Computed values

crystal & symmetry & system & lab value & functional & result \\
\hline
ilmenite cadmium metastannate & - & - & - & AM05 & V/N 13.3 Å^3/atom \\
Lu3Ni2TaO9 & #14 & - & - & r2SCAN+U & crystallographic density Dx 9.53 g/cm^3; energy above the lowest-energy combination of other phases 46 meV atom⁻¹ \\
tsumoite (bismuth monotelluride) & - & - & formation enthalpy = -34 kJ/mol (298 K, EMF of concentration cells) & vdW-DF-cx & ΔEf -0.18 eV/atom \\
Heusler DyPd2In & - & - & - & DFT (r2SCAN) & crystallographic density Dx 10.63 g/cm^3; energy above the lowest-energy combination of other phases 6 meV atom⁻¹; DOS at EF 0.48 per eV per atom \\
HfSnC2 & #115 & - & - & vdW-DF-cx & G_VRH 46.95 GPa; Hill-averaged Young's modulus 126.3 GPa; elastic constant C11 235.8 GPa; elastic constant C12 63.71 GPa; elastic constant C13 107.5 GPa \\
BSbO4 & #141 & (110) facet, 8.9 Å film & - & DFT (r2SCAN) & ⟨dNN⟩ 1.586 Å; geometric slab thickness excluding atomic radii 8.522 Å; minimum nearest-neighbour distance 1.471 Å \\
Gd2OS2 & #14 & - & - & DFT (r2SCAN) & ΔEf -2.88 eV/atom \\
Rb4(O2)Br2 & #139 & - & - & GW (G₀W₀@HSE06) & calculated band-gap energy 4.25 eV \\